Calculated properties

r²SCAN run on PtPdSb (P4/nmm) finished: heat of formation = -0.31 eV atom⁻¹
r2SCAN+rVV10 run on PuAcRb2Te4 (P2/m) finished: energy above hull (E_hull) = 7 meV per atom, cohesive energy = 4.00 eV atom⁻¹, crystallographic density D_x = 5.86 g/cm3
r²SCAN run on ScTaP (Pnma) finished: elastic tensor component C44 = 123 GPa, elastic tensor component C55 = 83.8 GPa, elastic tensor component C66 = 126 GPa
HSE run on rutile tin dioxide finished: heat of formation = -1.69 eV atom⁻¹; vs expt.: formation enthalpy = -577.63 kJ/mol (tetragonal, 298 K)
vdW-DF-cx run on Zr2Hf2S5Te3 (Pm) finished: DOS within ~0.4 eV of E_F = 0.182 states/eV per atom
r²SCAN run on Zr3Ru3SiP2 (P-62m), 99Ru Mössbauer spectrum finished: Ru IS vs. Ru metal = -0.33 mm/s, e²qQ for Ru = -0.30 mm/s, EFG tensor eigenvalue V_zz for Ru = -3.87 ×10²¹ V/m², ruthenium electric field gradient (EFG) asymmetry parameter = 0.43
BEEF-vdW run on NiMo2 (I4/mcm) finished: minimum optical phonon frequency ω_min at the Γ point (imaginary modes negative) = 126.2 cm^-1
r2SCAN+U run on PuInPbBr6 (P-31c) finished: EFG tensor eigenvalue V_zz for Br = -12.5 ×10²¹ V/m², bromine electric field gradient (EFG) asymmetry parameter = 0.22, absolute value of the nuclear quadrupole coupling constant of bromine = 93.2 MHz, highest NQR transition frequency for Br = 47.0 MHz
SevenNet-l3i5 (machine-learned potential) run on Heusler GaMnFe2 (remark: not the ground state) finished: minimum optical phonon frequency ω_min at the Γ point (imaginary modes negative) = 78.04 cm^-1
HSE06+SOC run on Hg0.125Zn0.875Te/ZnTe heterojunction grown on ZnTe(001) finished: CBO (ZnTe − Hg0.125Zn0.875Te) = 0.273 eV, VBO (Hg0.125Zn0.875Te − ZnTe) = 0.119 eV, calculated bandgap of Hg0.125Zn0.875Te = 1.596 eV, calculated bandgap of ZnTe = 1.989 eV
r2SCAN+rVV10 run on La2SbTe (R-3m) finished: shear modulus = 32 GPa, Young modulus = 80 GPa
r²SCAN run on UCdNa4O6 (C2/m) finished: hole effective mass along a direction 4° from [101] = 2.4 m₀, m_h* along b = 4.0 m₀, hole effective mass along a direction 4° from [10−1] = 14 m₀
DFT-LDA run on BiScTe3 (R3m), sheet, 1 layer finished: cleavage energy E_cl = 0.41 J m⁻²
r²SCAN run on Ag3CoY4 (P4/mmm) finished: magnetisation μ_0M = 0.059 T, Fermi-level spin polarization = -2 %
r2SCAN+U run on tetragonal Cu3YBa2O6 finished: highest magnetic moment on any atom = 0.59 μB, magnetisation μ_0M = 0.00 T, energy of the lowest non-ferromagnetic order relative to the ferromagnetic state = -173 meV per magnetic atom; vs expt.: ordered moment = 0.66 μB (powder, for Cu, neutron diffraction)
r²SCAN run on CuY2Si3 (P6/mmm) finished: mean Bader atomic volume of yttrium = 15.7 Å3, mean Bader atomic volume of copper = 18.0 Å3, mean Bader atomic volume of silicon = 20.9 Å3